Cu2AlBSe4 (I-4, tetragonal)
functional: AMSET without the carriers' screening of phonons (r²SCAN's bands fitted to HSE06's, with spin-orbit coupling)
mobility of holes at 600 K by AMSET: 34 cm²/(V s)
peak power factor with holes at 600 K by AMSET: 18.0 μW/(cm K²)
Seebeck coefficient with 10¹⁹ holes per cm³ at 600 K by AMSET: 415 μV/K
peak figure of merit with holes at 600 K for an assumed lattice: 0.65
mobility of holes at 600 K by AMSET along the second-best axis: 31 cm²/(V s)
rate at which polar phonons scatter holes in the pure crystal at 600 K: 63.8 per ps

TaSbO4 (P-1, triclinic)
functional: HSE
calculated least direct gap: 3.80 eV
calculated band gap with spin-orbit coupling: 3.70 eV
calculated least direct gap with spin-orbit coupling: 3.71 eV
observed: TaSbO4 (phase not stated): band gap 3.7 eV (powder); TaSbO4 (Pna21): band gap 3.7 eV (powder, diffuse reflectance)

amorphous As50S50
functional: r²SCAN+rVV10
remark: a learned potential made the glass
density: 3.37 g/cm³

TiFeIn5 (P4/mmm, tetragonal)
functional: r²SCAN
remark: metallic, and in good metals electrons carry most of the heat
bulk over shear modulus: 2.24
longitudinal sound speed: 3.81 km/s
transverse sound speed: 2.01 km/s
mean sound speed: 2.25 km/s
Debye temperature: 244 K
minimum lattice thermal conductivity: 0.58 W/(m K)

BaPdAgZn (R3m)
functional: GGA-PBEsol
volume: 24 Å³ per atom

SrLaNi8B2 (P6/mmm, hexagonal)
functional: r²SCAN
elastic constant (C11): 243 GPa
elastic constant (C12): 99.0 GPa
elastic constant (C13): 94.3 GPa
elastic constant (C33): 280 GPa
elastic constant (C44): 65.0 GPa

TiNb6Pt (Amm2, orthorhombic)
functional: r²SCAN
shear modulus: 54.5 GPa
Young's modulus: 149 GPa
Poisson ratio: 0.36
density: 9.62 g/cm³
hydrostatic bulk modulus: 183 GPa
universal anisotropy index: 0.32

Cs4LiNp3O12 (Immm)
functional: r²SCAN
distance to the next valence band of its spin: 0.66 eV
distance to the valence top of the other spin: 0.05 eV

film of hexagonal Pd2Si(10-10) on cubic PbS(100)
functional: r²SCAN+rVV10
shortest distance across: 2.32 Å

Pb(111)/BP(110) (zinc blende type) interface
functional: r²SCAN+rVV10
remark: this method failed its lab check
work of separation: 0.88 J/m²
work of adhesion (at most twice the metal's surface energy): 0.88 J/m²
contact angle: 27 degrees

monoclinic hafnium(IV) oxide, Zr_{Hf}-V_{Hf} associate
functional: HSE
remark: the host may rearrange around Zr_Hf–v_Hf(+1); a lower state of Zr_Hf–v_Hf(+1) may be missing; the host may rearrange around Zr_Hf–v_Hf(0)
transition level above valence band (+1/0): 0.74 eV
transition level below conduction band (+1/0): 4.95 eV

AgOs(PO4)2 (C2/m, monoclinic)
functional: r²SCAN
distance to the next valence band of its spin: 0.01 eV

Fm-3m Cu(100) on Fm-3m HoN(100)
functional: r²SCAN+rVV10
remark: this method failed a lab check: work of separation
work of separation: 1.67 J/m²

α-Bi2O3 (P21/c)
functional: r²SCAN
energy above hull: 0.0 meV/atom
cohesive energy: 3.90 eV/atom
density: 9.27 g/cm³
formation energy with spin-orbit coupling: -1.111 eV/atom
observed: cohesive energy 3.61 eV per atom (heats of formation), density 9.4 g/cm³ (α, X-ray density), formation enthalpy -574 kJ/mol (monoclinic, 298 K)

Al-O-N glass (42.9 at.% O and 14.3 at.% N, balance Al), F_{O}, mean over sites, Fermi level at the valence band's top, against F2 molecules and O2 molecules
functional: HSE
remark: this method failed its lab check in oxides; a learned potential made the glass; the carrier often lies away from the defect
formation energy (charge -1): 5.56 eV

LaMgCuSn2 (I-4m2)
functional: r²SCAN
interband ε2 (3 eV): 14
interband ε2 (5 eV): 8.7

stannite copper magnesium tin selenide, at 300 K
functional: r²SCAN
frequency below which heat is carried in 100 nm grains (50%): 40 cm-1
frequency below which heat is carried in 100 nm grains (90%): 85 cm-1

Li4ScCrO6 (C2, monoclinic)
functional: r²SCAN+U
site moments (Cr): 0.93 μB

baddeleyite-type lutetium oxide fluoride
functional: r²SCAN+rVV10
density: 8.83 g/cm³
energy above competing phases: -14 meV/atom
cohesive energy: 6.97 eV/atom

O-Hf-Si-N glass (18.2 at.% Hf, 18.2 at.% Si and 18.2 at.% N, balance O), Os_{Hf}, mean over sites
functional: r²SCAN
remark: the same calculation in HSE06 failed its lab check in oxides; a learned potential made the glass
transition level above valence band (+2/+1): 0.70 eV
transition level above valence band (+1/0): 1.39 eV
transition level above valence band (0/-1): 1.84 eV
transition level above valence band (-1/-2): 2.41 eV
transition level above valence band (+2/0): 1.05 eV
transition level above valence band (0/-2): 2.13 eV

Pb3SnSe3Te (Amm2, orthorhombic), -3% biaxial strain in the (001) plane, other dimensions held
functional: WC
energy relative to the unstrained cell: 22.51 meV/atom
mean in-plane stress, positive in tension: -4.379 GPa

YbF3 (Pnma), at 300 K
functional: r²SCAN
lattice thermal conductivity within one 100 nm grain (a): 3.9 W/(m K)
lattice thermal conductivity within one 100 nm grain (b): 3.8 W/(m K)
lattice thermal conductivity within one 100 nm grain (c): 2.5 W/(m K)

palmierite-type barium orthovanadate
functional: r²SCAN+U
formation energy: -3.1 eV per atom

Ca2FeSbO6 (P21/c)
functional: r²SCAN+U
formation energy: -2.5 eV per atom